DFT results

Within r2SCAN with spin–orbit coupling, p-type conduction in tetragonal TaCuAg2Te4 (space group #111) is found to have a Seebeck coefficient at 900 K and a carrier concentration of 1e+18 cm⁻³ of 630 μV/K, a Seebeck coefficient at 900 K and a carrier concentration of 1e+19 cm⁻³ of 440 μV/K, a Seebeck coefficient at 900 K and a carrier concentration of 1e+20 cm⁻³ of 254 μV/K and a Seebeck coefficient at 900 K and a carrier concentration of 1e+21 cm⁻³ of 107 μV/K.
Ti6ZnAl5 (space group Cmmm) was studied in r²SCAN, where its logarithmic volume derivative of the magnetic moment equals 2.69 and its bulk modulus (K) equals 114 GPa.
rhombohedral Hg2Cd2MgTe5 (space group #160) ((0001) in-plane biaxial strain of +2%, no out-of-plane cell relaxation) was studied in PBEsol, where its energy difference ΔE with respect to the unstrained lattice equals 7.679 meV/atom and its avg. in-plane stress (+ = tension) equals 1.720 GPa.
hexagonal AuBaSi (space group #187) was studied in r²SCAN, where its formation energy equals -0.7 eV/atom.
Zr3Cu5 (space group C2/c) was studied in r²SCAN, where its ρ_calc equals 7.85 g/cm³, its formation energy ΔE_cp relative to the most competing phases equals 26 meV/atom, its E_coh equals 4.72 eV/atom and its N(E_F) equals 0.69 per eV per atom.
rhombohedral Zn8NbZr2Sc (space group #160) was studied in r²SCAN, where its plasma frequency ω_p equals 2.51 eV, its root-mean-square Fermi velocity equals 3.17 ×10⁵ m/s, its ρ_0 × λ equals 27.0 ×10⁻¹⁶ Ω m², its minimum plasma frequency equals 2.43 eV, its largest principal value of ω_p equals 2.55 eV and its resistivity scaling figure of merit ρλ for the best axis equals 24.3 ×10⁻¹⁶ Ω m².
C5H10N2O7P2 (space group P-1) (at 4 GPa) was studied in rVV10, where its volume per atom equals 8 A^3/atom. When C5H10N2O7P2 (P-1) at ambient pressure is measured, the volume is 9.14 Å³/atom (298 K, diffraction).
cubic Ni3FeS4 (space group #215) was studied in PBEsol, where its lowest zone-centre optic mode frequency (negative when imaginary) equals 121.2 1/cm.
trigonal Cd3Mg3Se2Te4 (space group #156) was studied in PBEsol, where its volume per atom equals 31 A^3/atom.
tetragonal InNaK2F6 (space group #87) (lattice fixed to that of Rb2NaInF6) was studied in SevenNet-l3i5 (machine-learned potential) (remark: without LO-TO splitting), where its highest optical phonon frequency at Γ equals 453 1/cm.
orthorhombic Nb2SeSBr2 (space group #44) was studied in r²SCAN, where its principal EFG component V_zz at the Se site equals -1.68 ×10²¹ V/m², its selenium electric field gradient (EFG) asymmetry parameter equals 0.98, its principal EFG component V_zz at the S site equals -2.66 ×10²¹ V/m², its sulfur electric field gradient (EFG) asymmetry parameter equals 0.01, its absolute value of the nuclear quadrupole coupling constant of sulfur equals 4.46 MHz and its highest nuclear quadrupole resonance frequency of sulfur equals 2.23 MHz.
rhombohedral Sn2SrAs2 (space group #166) was studied in r2SCAN+rVV10, where its minimum Sn–As interatomic distance equals 2.79 Å and its minimum Sr–As interatomic distance equals 3.14 Å.
Within r²SCAN, tetragonal SnRh6V (space group #123) is found to have a CIELAB lightness of 89, a color coordinate a* of 0.00, a CIELAB b* of 1 and a chroma C* of 1.
hexagonal AlTa3C2 (space group #194) was studied in r²SCAN, where its dω/dP of the highest-frequency phonon equals 3.6 cm-1/GPa, its Grüneisen constant of the highest-frequency vibration equals 1.23, its minimum mode Grüneisen parameter for frequencies at or above 50 cm-1 equals 1.0 and its bulk modulus equals 238 GPa.
cubic TaNaF6 (space group #225) was studied in r²SCAN, where its principal EFG component V_zz at the Na site equals 0.00 ×10²¹ V/m², its principal EFG component V_zz at the Ta site equals 0.00 ×10²¹ V/m², its principal EFG component V_zz at the F site equals 4.70 ×10²¹ V/m² and its fluorine electric field gradient (EFG) asymmetry parameter equals 0.00.
tetragonal SnNa2BeSe4 (space group #121) was studied in PBEsol, where its ρ_calc equals 3.896 g/cm³, its average nearest-neighbor distance ⟨d_NN⟩ equals 2.433 Å, its lattice parameter a equals 5.487 Å, its unit-cell edge length c equals 13.86 Å and its mean interatomic distance between sodium and its 4 nearest neighbouring atoms equals 2.825 Å.
Within r²SCAN, Ta6VFe5 (space group Cmmm) is found to have a tantalum 5d occupation number per atom of 4.0, a barycentre of the filled part of the Ta 5d band referenced to the Fermi energy of -2.61 eV, a vanadium 3d occupation number per atom of 4.0, a barycentre of the filled part of the V 3d band referenced to the Fermi energy of -1.43 eV, an iron 3d occupation number per atom of 6.8 and a barycentre of the filled part of the Fe 3d band referenced to the Fermi energy of -2.20 eV.
monoclinic In2ScYN4 (space group #12) ((001) in-plane biaxial strain of +2.4%, no out-of-plane cell relaxation) was studied in r²SCAN, where its energy difference ΔE with respect to the unstrained lattice equals 18.66 meV/atom and its avg. in-plane stress (+ = tension) equals 9.113 GPa.
Cu2InAlSeS3 (space group P1) was studied in r²SCAN, where its volume per atom equals 20 A^3/atom.
monoclinic ZnPt5Ti6 (space group #12) was studied in r²SCAN, where its resistivity–mean free path product along the worst axis equals 20.1 ×10⁻¹⁶ Ω m².
Within r²SCAN, monoclinic Al2Ga5 (space group #15) is found to have an avg. Bader charge (Ga) of -0.34 e and an avg. Bader charge (Al) of 0.85 e.
Within r²SCAN, tetragonal IrMn4Zr5 (space group #123) is found to have a partial DOS of Zr 4d states at E_F per eV and Zr atom of 1.01, a partial DOS of Mn 3d states at E_F per eV and Mn atom of 0.45 and a partial DOS of Ir 5d states at E_F per eV and Ir atom of 0.24.
C15H17ClO (space group P21) was studied in r2SCAN+rVV10, where its principal EFG component V_zz at the O site equals -17.4 ×10²¹ V/m², its oxygen electric field gradient (EFG) asymmetry parameter equals 0.18, its absolute value of the nuclear quadrupole coupling constant of oxygen equals 10.8 MHz, its highest nuclear quadrupole resonance frequency of oxygen equals 3.21 MHz, its principal EFG component V_zz at the Cl site equals 34.2 ×10²¹ V/m² and its chlorine electric field gradient (EFG) asymmetry parameter equals 0.12.
Ge on Si's site in Ca2Mg2GeSi (space group P4mm) (in the growth that favours it most) was studied in r2SCAN with HSE06 band edges, where its formation energy ΔE_f with the Fermi level at the center of the bandgap equals 0.09 eV.